[DFT-r2SCAN] triclinic Nb2O5 (space group P1): modulus of rigidity = 65.9 GPa, modulus of elasticity = 174 GPa, Poisson coefficient = 0.32, density = 4.46 g/cm3, bulk modulus = 157 GPa, universal anisotropy index A^U = 1.0 [experiment: Nb2O5 (P2/m): shear modulus 58.5 GPa (polycrystal, 295 K, sonic resonance), Poisson's ratio 0.32 (polycrystal, 295 K, sonic resonance); Nb2O5 (phase not stated): Young's modulus 150 GPa (ceramic, 293 K, hot pressed, approximate), density 4.5 g/cm³]